[DFT (PBEsol)] AlSb: Poisson's ratio ν_H in the Hill approximation = 0.273, hardness (Vickers, empirical estimate) = 4.390 GPa, speed of sound (longitudinal, polycrystalline) = 4.683 km s⁻¹, speed of sound (shear waves, polycrystal) = 2.618 km s⁻¹, Θ_D (elastic) = 282.1 K; vs lab value: Poisson's ratio 0.268 (isotropic average of measured elastic constants), Knoop hardness 4 GPa, longitudinal speed of sound 4.91 km/s, transverse speed of sound 2.84 km/s, Debye temperature 292 K (referred to 0 K)
[r2SCAN meta-GGA] ordered Hf₀.₅Zr₀.₅W₂ (space group F4̄3m): Poisson's ratio ν_H in the Hill approximation = 0.313, speed of sound (longitudinal, polycrystalline) = 4.857 km s⁻¹, speed of sound (shear waves, polycrystal) = 2.536 km s⁻¹, Θ_D (elastic) = 320.3 K
[HSE03] Zr₃GaC (space group Pm3̄m): Poisson's ratio ν_H in the Hill approximation = 0.257, speed of sound (longitudinal, polycrystalline) = 6.305 km s⁻¹, speed of sound (shear waves, polycrystal) = 3.607 km s⁻¹, Θ_D (elastic) = 454.7 K
[DFT (PBEsol)] La₂GaSn (space group Amm2): Poisson's ratio ν_H in the Hill approximation = 0.290, speed of sound (longitudinal, polycrystalline) = 3.755 km s⁻¹, speed of sound (shear waves, polycrystal) = 2.043 km s⁻¹, Θ_D (elastic) = 220.8 K
[DFT (PBEsol)] LiLuPtGe (space group F4̄3m), on the lattice of LiLuNiGe: Poisson's ratio ν_H in the Hill approximation = 0.328, speed of sound (longitudinal, polycrystalline) = 4.735 km s⁻¹, speed of sound (shear waves, polycrystal) = 2.393 km s⁻¹, Θ_D (elastic) = 328.0 K